First-principles data

Calculations on rhombohedral ScSbO3 [R-3, #148] with r2SCAN+D4 (remark: without LO-TO splitting) yield an ω_max(Γ) of 747 1/cm. With PBEsol+DMFT at 600 K with a fixed double counting, we obtain for tetragonal NiPd [P4/nmm, #129] a magnetic-ion contribution to the states at the poorer edge of the DMFT gap (0 if there is no gap or a wide band sets it) of 0.0 %. With r2SCAN, we obtain for hexagonal diamond silicon (under biaxial strain of +1.5% in the (10-10) plane) a strain energy of 6.322 meV atom⁻¹ and a mean in-plane stress σ∥ (positive = tensile) of 3.286 GPa. With r2SCAN, we obtain for rhombohedral CoRh(BO3)2 [R-3, #148] a volume of 8.4 Å³/atom. With r2SCAN+rVV10, we obtain for Y3ScH [Pm-3m] a theoretical E_gap of 0.00 eV. With HSE06, we obtain for antiperovskite Ca3PbO [Pm-3m] a theoretical E_gap of 0.41 eV. Calculations on cubic LiAgSb [F-43m, #216] with r2SCAN yield a ratio of the second-largest to the largest principal plasma energy of 1. Calculations on a sheet of GeBrI (two layers, turned 180°, I over Br) with rev-vdW-DF2 yield an interlayer binding energy Eb of the two sheets of 0.134 J/m2. With SevenNet-0 (machine-learned potential), we obtain for γ-copper(I) bromide (at 1.5 GPa) a volume of 22.5 Å³/atom. In experiments on CuBr (F-43m) at ambient pressure, the volume is 23.09 Å³/atom (diffraction). With PET-OMat-S (machine-learned potential), we obtain for tetragonal W2Al3 [I4/mmm, #139] a Hill-averaged shear modulus GH of 60.31 GPa, a polycrystalline Young's modulus (Hill) of 159.9 GPa, a C11 of 173.4 GPa, a C12 of 143.4 GPa, a C13 of 121.9 GPa and a C33 of 270.0 GPa. With r2SCAN, we obtain for rhombohedral U5C2PS2 [R3m, #160] (remark: the magnetic order is undecided) a magnetic moment per atom of 0.26 Bohr magnetons per atom. Calculations on trigonal GaBP2 [P3m1, #156] with PBEsol (remark: without LO-TO splitting) yield an ω_max(Γ) of 708 1/cm. With r2SCAN, we obtain for a (10-10) slab of NiAs-type IrSn (film 6.9 angstroms in thickness) a work function φ of 4.46 eV. Calculations on half-Heusler ZrRhBi with r2SCAN+rVV10 yield a m*_DOS,e of 3.66 m_e, a smallest principal value of the conduction-band effective mass tensor of 1.29 m_e, an electron effective mass in the heaviest direction of 1.29 m_e, a splitting between the lowest and next conduction bands at the conduction band minimum of 0.38 eV, a DOS effective mass md* for holes of 1.61 m_e and a hole effective mass in the lightest direction of 0.53 m_e. Calculations on ZrIrBe [P-62m] with r2SCAN yield a mass density of 11.23 g/cm3, a decomposition energy (negative if stable) of -73 meV atom⁻¹, a cohesive energy of 6.38 eV/atom and a N(EF) of 0.45 per eV per atom. With HSEsol, we obtain for tetragonal BaMgO2 [I-42d, #122] a theoretical lowest direct bandgap of 5.03 eV, a mass density of 5.10 g/cm3 and a decomposition energy (negative if stable) of 147 meV atom⁻¹. With r2SCAN, we obtain for rhombohedral InSiTe3 [R-3, #148] a theoretical E_gap of 1.03 eV. Calculations on monoclinic LiOH·H2O [Cm, #8] with r2SCAN+D4 yield a volume of 8.3 Å³/atom. Experimentally, LiH3O2 (C2/m) has a volume of 7.59 Å³/atom (diffraction). With rVV10, we obtain for a two-dimensional (2D) nanosheet of orthorhombic BAs (boron arsenide) [Fmm2, #42] (layer count 4) (remark: doubtful) an energy of cleavage of 0.35 J/m2. With PBEsol, we obtain for orthorhombic NiCu3 [Pmmm, #47] an average DOS within approximately ±0.2 eV of the Fermi level of 0.514 states/eV per atom, an average Fermi velocity of 4.757 10⁵ m/s, an orientationally averaged unscreened plasma frequency of 5.992 eV and a direction-averaged ρλ of 8.214 10⁻¹⁶ Ω m². With r2SCAN, we obtain for TcGaSi [P4/nmm] a mass density of 8.03 g/cm3 and a cohesive energy of 5.09 eV/atom. Calculations on orthorhombic NbWC [Pmn21, #31] with PBEsol yield a longitudinal sound velocity vl (polycrystalline) of 6.465 km/s, a speed of sound (shear waves, polycrystal) of 3.611 km/s and an elastic Debye temperature θD of 510.2 K. Calculations on rhombohedral BeThO3 [R3m, #160] with r2SCAN yield an enthalpy of formation of -3.31 eV/atom. Calculations on hexagonal Re3Pt [P63/mmc, #194] with r2SCAN yield a bulk modulus B0 of 354 GPa. Calculations on tetragonal Ca2NpSnN [P4/mmm, #123] with r2SCAN yield a volume of 23.3 Å³/atom. With r2SCANh, we obtain for monoclinic KNa2BP2 [C2/m, #12] a theoretical E_gap of 2.60 eV. Calculations on tetragonal Ti2HfC2N [I4mm, #107] with PET-OMat-S (machine-learned potential) yield a lowest optical phonon frequency at Γ (imaginary shown as negative) of 177.0 1/cm. With PBE, we obtain for orthorhombic Mg2MoO4Cl2 [Amm2, #38] a magnetic moment per atom of 0.00 Bohr magnetons per atom. With r2SCAN, we obtain for rhombohedral Fe6NiSn [R-3m, #166] a mass density of 8.32 g/cm3, a decomposition energy (negative if stable) of 107 meV atom⁻¹, a cohesive energy of 4.44 eV/atom and a N(EF) of 0.63 per eV per atom. With HSE06, we obtain for triclinic LiZnHB2O5 [P1, #1] a theoretical E_gap of 5.91 eV. Calculations on orthorhombic CsZnCoF6 [Imma, #74] with r2SCAN+U yield a magnetic moment per atom of 0.00 Bohr magnetons per atom. With r2SCAN, we obtain for monoclinic NaAu4InGa3 [C2, #5] an enthalpy of formation of -0.27 eV/atom.